Calculated properties

[r²SCAN] Ga₇Pd₃ (space group Im3̄m): mean Bader charge (Pd) = -0.89 e, mean Bader charge (Ga) = 0.38 e
[r2SCAN+rVV10] amorphous Ge37Sb33Se30 (remark: a learned potential made the glass): density = 5.308 g/cm³, Young's modulus = 33.154 GPa, mean coordination = 3.177, mean bond length = 2.612 Å, formation energy = 0.000 eV/atom
[r2SCAN+U] Mo₂CrInO₈ (space group P3̄m1): energy above hull = 168 meV/atom, density = 4.04 g/cm³
[r2SCAN+D4] SbOCl (space group P4/nmm): volume = 17.7 Å³ per atom [expt.: SbOCl (P21/c): volume 22.66 Å³/atom (diffraction)]
[r²SCAN] UTlO₃ (space group Pm3̄m), (110) face: surface energy = 0.90 J/m²
[r²SCAN] Ba2N2F (space group C2/c), at 300 K: median speed (heat carriers along the best direction) = 1.5 km/s, median lifetime (heat carriers along the best direction) = 6.5 ps
[r²SCAN] Ni₃CaAs₂ (space group C2/m): volume = 15.4 Å³ per atom
[r2SCAN+rVV10 shifted to the HSE06 gap] PuCuCl₄ (space group C2/c): refractive index at 589 nm (along b) = 1.83, refractive index at 589 nm (at 38° from a) = 1.88, refractive index at 589 nm (at 36° from c) = 1.96
[r2SCAN+rVV10] SrCaTe2 (space group R-3m), at 600 K: median free path (heat carriers) = 15 nm, median speed (heat carriers) = 1.8 km/s, median lifetime (heat carriers) = 7.2 ps
[SCAN+rVV10] ordered BaS₀.₇₅Se₀.₂₅ (space group Pm3̄m): mean electron mass = 0.43 electron masses
[HSE] ordered In₀.₅Al₀.₅Sb (space group I4̄2d), In 3d5/2 core level: binding energy from the valence band top = 441.40 eV
[r²SCAN] RhCuSr₂O₆ (space group I4/m): mean field temperature = 517 K, magnon bandwidth = 305 meV
[r²SCAN] orthorhombic LiTiO₅P: bulk over shear modulus = 1.69, longitudinal sound speed = 7.86 km/s, transverse sound speed = 4.52 km/s, mean sound speed = 5.02 km/s, Debye temperature = 679 K, minimum lattice thermal conductivity = 1.9 W/(m K)
[r2SCAN+rVV10] C₂₈H₂₄N₂S₂ (space group P1̄): elastic constant (C45) = 0.3 GPa, elastic constant (C46) = -0.9 GPa, elastic constant (C56) = 0.1 GPa
[GGA-PBEsol] AuHf₆As₂ (space group P6̄2m), (101̄0) face, d_slab = 19.3 Å: calculated band gap = 0.00 eV
[r2SCAN+U] MgFe₃P₃O₁₂ (space group P1): field gradient Vzz (Mg) = -2.09 ×10²¹ V/m², field gradient's asymmetry (Mg) = 0.71, quadrupole coupling size (Mg) = 10.0 MHz, highest NQR line (Mg) = 2.78 MHz